Compound  Space group  System  Theory  Remark  Result  measured
ordered Hf0.5Zr0.5SSe  Cm  ε_[010] = +2%, uniaxial  rVV10  -  lowest optical phonon at the zone centre (negative if imaginary) 56.74 cm⁻¹  -
PdRhIn2  Fm-3m  -  PET-OMAD-S (machine-learned potential)  -  lowest optical phonon at the zone centre (negative if imaginary) 104.0 cm⁻¹  -
TlIn3H4S4  P1  -  r²SCAN+D3(BJ)  doubtful: the result may have an error that comes from the set-up or the analysis  lowest optical phonon at the zone centre (negative if imaginary) -49.78 cm⁻¹  -
ordered Ga0.5Al0.5N  Pmn21  -  DFT (r2SCAN)  -  lowest optical phonon at the zone centre (negative if imaginary) 163.8 cm⁻¹; mean lattice thermal conductivity at 300 K 138.2 W/(m K); mean lattice thermal conductivity at 300 K with a single isotope of each element 146.7 W/(m K)  -
W3SSe5  P3m1  -  rVV10  -  lowest optical phonon at the zone centre (negative if imaginary) 14.32 cm⁻¹  -
TaMoSe4  P-6m2  -  BEEF-vdW  -  lowest optical phonon at the zone centre (negative if imaginary) 11.15 cm⁻¹  -
MgCdSSe  Pmm2  -0.8% biaxial strain in the (010) plane  DFT (PBEsol)  -  lowest optical phonon at the zone centre (negative if imaginary) 62.33 cm⁻¹; mean lattice thermal conductivity at 300 K 7.606 W/(m K); mean lattice thermal conductivity at 300 K with a single isotope of each element 7.835 W/(m K)  -
SnPb4STe4  R-3m  +2% biaxial strain parallel to (10-10)  hybrid DFT (HSE06)  -  lowest optical phonon at the zone centre (negative if imaginary) -46.22 cm⁻¹  -
AgCs2I  P4/mmm  -  DFT (r2SCAN)  -  lowest optical phonon at the zone centre (negative if imaginary) 38.29 cm⁻¹  -
ordered WTiS3.5Se0.5  P3m1  +1.5% biaxial strain parallel to (0001)  rVV10  -  lowest optical phonon at the zone centre (negative if imaginary) 12.92 cm⁻¹  -
MgTa2O6  P42/mnm  -  DFT (r2SCAN)  -  lowest optical phonon at the zone centre (negative if imaginary) 25.22 cm⁻¹; mean electronic relative permittivity 4.684; long-wavelength refractive index (mean over directions) 2.164; birefringence (extraordinary less ordinary index) 0.098  refractive index = 2.07 (in the basal plane, direct focusing in a polarizing microscope)
Bi5Ti2Se12  C2/m  -  MACE-MPA-0 (machine-learned potential)  -  lowest optical phonon at the zone centre (negative if imaginary) 15.05 cm⁻¹  -
ordered Si1.5Ge0.5C  I-4m2  -  DFT (PBEsol)  -  lowest optical phonon at the zone centre (negative if imaginary) 116.2 cm⁻¹  -
TeOBr2I2  C2/m  fixed WOBr2I2 cell  rVV10  -  lowest optical phonon at the zone centre (negative if imaginary) -77.04 cm⁻¹  -
CoPtIrTi  Pmmm  -  hybrid DFT (HSE06)  -  lowest optical phonon at the zone centre (negative if imaginary) 122.8 cm⁻¹  -
AgSO4  P-1  -3% biaxial strain in the (010) plane  PET-OMAD-S (machine-learned potential)  -  lowest optical phonon at the zone centre (negative if imaginary) 67.31 cm⁻¹  -
FeSi-type RuGe  -  ε_[001] = -2%, uniaxial  SOGGA  -  lowest optical phonon at the zone centre (negative if imaginary) 117.1 cm⁻¹  -
CO2  C2/c  -  PET-OMAD-S+D3(BJ) (machine-learned potential)  -  lowest optical phonon at the zone centre (negative if imaginary) -47.03 cm⁻¹  -
K4SeSO6  P3m1  -1% biaxial strain parallel to (0001)  DFT (r2SCAN)  -  lowest optical phonon at the zone centre (negative if imaginary) -61.85 cm⁻¹; mean electronic relative permittivity 2.468; long-wavelength refractive index (mean over directions) 1.571; birefringence (extraordinary less ordinary index) -0.042  -
ordered Rb1.5K0.5S  P-4m2  -  PET-OMat-S (machine-learned potential)  -  lowest optical phonon at the zone centre (negative if imaginary) 41.01 cm⁻¹; mean lattice thermal conductivity at 300 K 1.292 W/(m K); lattice thermal conductivity across the c axis at 300 K 1.326 W/(m K); lattice thermal conductivity along the c axis at 300 K 1.223 W/(m K); mean lattice thermal conductivity at 300 K with a single isotope of each element 1.294 W/(m K)  -
ordered NaIn0.5Al0.5Se2  I-4  -  hybrid DFT (HSE06)  -  lowest optical phonon at the zone centre (negative if imaginary) 56.42 cm⁻¹  -
WGe2  P6222  on the lattice of CrGe2  DFT (r2SCAN)  -  lowest optical phonon at the zone centre (negative if imaginary) 127.5 cm⁻¹  -
LuY3B4  Cm  -  DFT (PBEsol)  -  lowest optical phonon at the zone centre (negative if imaginary) 115.8 cm⁻¹  -
chalcopyrite MgSiP2  I-42d  at 1 GPa  DFT (PBEsol)  -  lowest optical phonon at the zone centre (negative if imaginary) 111.7 cm⁻¹; mean lattice thermal conductivity at 300 K 16.18 W/(m K); lattice thermal conductivity across the c axis at 300 K 16.73 W/(m K); lattice thermal conductivity along the c axis at 300 K 15.09 W/(m K); mean lattice thermal conductivity at 300 K with a single isotope of each element 16.47 W/(m K)  -
Sn2SiGe3  Cm  -  PET-MAD-S 1.6 (machine-learned potential)  -  lowest optical phonon at the zone centre (negative if imaginary) 64.47 cm⁻¹  -
Gd2N  R-3m  -  hybrid DFT (HSE06)  -  lowest optical phonon at the zone centre (negative if imaginary) 93.35 cm⁻¹  -
Pd2ZrSr  P4/mmm  -1.5% (001) biaxial strain, out-of-plane dimension fixed  hybrid DFT (HSE06)  -  lowest optical phonon at the zone centre (negative if imaginary) 64.56 cm⁻¹  -
L10 AlTi  -  ε_[001] = -2%, uniaxial  hybrid DFT (HSE06)  -  lowest optical phonon at the zone centre (negative if imaginary) 286.6 cm⁻¹  -
Au2ZnSiS4  I-4  -  PET-MAD-S 1.6 (machine-learned potential)  -  lowest optical phonon at the zone centre (negative if imaginary) -55.23 cm⁻¹  -
BiAgLi2Br6  R3  fixed Li2AgBiCl6 cell  DFT (r2SCAN)  -  lowest optical phonon at the zone centre (negative if imaginary) 36.94 cm⁻¹; mean electronic relative permittivity 4.904; long-wavelength refractive index (mean over directions) 2.215; birefringence (extraordinary less ordinary index) -0.067  -
Ga3MgCa  I-4m2  fixed CaZnGa3 cell  PET-MAD-S 1.6 (machine-learned potential)  -  lowest optical phonon at the zone centre (negative if imaginary) 78.77 cm⁻¹  -
bromellite (BeO)  -  -1% biaxial strain parallel to (10-10)  DFT (r2SCAN)  -  lowest optical phonon at the zone centre (negative if imaginary) 340.4 cm⁻¹; mean electronic relative permittivity 2.945; long-wavelength refractive index (mean over directions) 1.716  unstrained BeO (P63mc): refractive index = 1.73; unstrained BeO (wurtzite, P63mc): electronic permittivity = 3